DFT results

crystal, symmetry, system, functional, remark, result, observed
Ba2AlO3F, P4/nmm, -, r2SCAN, -, electron effective mass 0.60 m_0, -
Sn2Al4Y3, #12, -, r2SCAN, -, CIE 1976 lightness 79; colour parameter a* 1; CIELAB b* 5; C* value in CIELAB color space 5, -
InAgS2O8, #12, -, PBEsol+D3, -, electron effective mass 0.49 m_0, -
Sr2TeS, #166, -, r2SCAN + spin-orbit coupling, -, "bandgap (r2SCAN, SOC included) 1.79 eV", -
CuSrSb, #194, positive charge carriers (holes), r2SCAN + spin-orbit coupling, "The undoped crystal's own electrons and holes change the coefficient by 10 μV/K or more up to 10¹⁹ per cm³ at 300 K, up to 10¹⁹ at 600 K and up to 10²⁰ at 900 K, and the second set's often at heavier doping and lower temperature too. Those values hang on the overlap, and on giving electrons and holes the same relaxation time. r2SCAN can close a real gap. HSE06 gives these bands a gap of 0.23 eV", 600 K Seebeck coefficient when doped to 1e+18 carriers per cubic centimeter 9 μV K⁻¹; 600 K Seebeck coefficient when doped to 1e+19 carriers per cubic centimeter 23 μV K⁻¹; 600 K Seebeck coefficient when doped to 1e+20 carriers per cubic centimeter 78 μV K⁻¹, -
NiRh2Sc, #123, "Pt_Ni, 1 in 8", optB88-vdW, -, density of states within about 0.4 eV of the Fermi energy 1.044 states/eV per atom, -
AlCo5Sc6, #71, -, r2SCAN, -, nearest-neighbour Sc–Co distance 2.71 angstrom; nearest-neighbour Sc–Al distance 2.85 angstrom, -
Sr2MnO3, Immm, -1% uniaxial strain along [010], PBEsol, -, frequency of the lowest Γ-point optical mode (negative values denote imaginary frequencies) 127.2 1/cm, -
Ba2Zn3As2O2, I4/mmm, "(101) surface, ending in half a plane of ZnO over As, from the bulk band edges", r2SCAN, -, surface electron affinity (EA) 3.45 eV, -
Ga2Te5, I4/m, "Sc substituting for Te (3-fold site), 1 in 20", HSE06, -, computed largest spacing between adjacent energy levels near the Fermi level 0.595 eV; computed energy gap between occupied and unoccupied states 0.595 eV; total spin magnetic moment of the cell 1 μ_B; maximum site-projected spin moment 0.311 μ_B, "Ga2Te5 (I4/m): smallest direct gap 1.36 eV (film, optical absorption corrected for scattering)"
monolayer GaSe on graphite, -, -, r2SCAN+rVV10, -, work of adhesion W_adh for rigid separation 0.280 J/m²; interface distance d 3.48 angstrom; WF of the contact 4.32 eV; vacuum level (VL) shift due to the added sheet 0.224 eV, -
InMnLiBr4, #11, -, r2SCAN+U+rVV10, -, conduction-band density-of-states effective mass 2.9 m_0; conduction-band effective DOS at room temperature 1.2e+20 per cm³; energy separation to the next conduction band of the same spin 0.00 eV; mh 1.6 m_0; hole DOS mass mdh 3.1 m_0; NV (300 K) 1.4e+20 per cm³, -
ErNi4Cd, F-43m, -, r2SCAN, -, Drude plasma frequency 3.7 eV; Fermi velocity vF (rms) 0.35 ×10⁶ m/s; Allen–Dynes logarithmically averaged phonon energy 18 meV; coupling-weighted RMS phonon energy 20 meV; Eliashberg function moment 2∫ω α²F(ω) dω 56 meV²; median phonon energy weighted by α²F(ω)/ω 18 meV, -
Zr3CuBa2F20, #1, -, r2SCAN, -, formation energy from the elements -3.56 eV atom⁻¹, -
Fm-3m KCl(100) on Fm-3m KI(100), -, -, r2SCAN+rVV10 with HSE06 band edges, -, valence band offset (KCl relative to KI) -1.77 eV; conduction band offset (KCl relative to KI) 0.110 eV, -
Ga5AgS8, #111, -, r2SCAN, signs depend on the cell's orientation, d14 (SHG) -13.1 pm/V, -
Rh2LaSrO6, #44, -, r2SCAN, -, Sr-site Vzz -6.86 ×10²¹ V/m²; (Vxx − Vyy)/Vzz at the Sr site 0.78; absolute value of the nuclear quadrupole coupling constant of strontium 50.6 MHz; max. NQR freq. (Sr) 8.00 MHz; La-site Vzz -12.4 ×10²¹ V/m²; (Vxx − Vyy)/Vzz at the La site 0.91, -
ReBa2LiN4, #11, -, r2SCAN, -, specific heat at constant volume at 298 K 0.295 kJ/(kg K), -
Nb3C2, #164, -, r2SCAN, -, imaginary part of the interband dielectric function at 0.5 eV 75; imaginary part of the interband dielectric function at 0.75 eV 49; imaginary part of the interband dielectric function at 1 eV 37; imaginary part of the interband dielectric function at 1.25 eV 34; imaginary part of the interband dielectric function at 1.5 eV 34; imaginary part of the interband dielectric function at 2 eV 26, -
Li3TeO4H, #11, -, HSE06, -, high-frequency dielectric constant ε∞ 2.82; refraction index 1.68; linear birefringence 0.070; below-gap reflectance 0.064; electronic polarizability αe 9.18 Å³ per formula unit, -
PuNp3Na4S8, #166, -, r2SCAN, -, conduction-band density-of-states effective mass 7.6 m_0; conduction-band effective DOS at room temperature 5.2e+20 per cm³; energy separation to the next conduction band of the same spin 0.01 eV; energy separation to the opposite-spin conduction band minimum 0.80 eV; mh 1.5 m_0; hole DOS mass mdh 2.0 m_0, -
In2SiS3, #2, "two-dimensional (2D) nanosheet, 1 layer", HISS, -, surface electron affinity (EA) 2.54 eV, -
Cu4HfMg, #216, -, r2SCAN, -, N(EF) including spin-orbit coupling 0.28 per eV per atom; cohesion energy calculated with SO coupling 4.03 eV atom⁻¹, -
BC3N, #160, -, r2SCAN, -, magnetic moment 0.00 μB per atom, -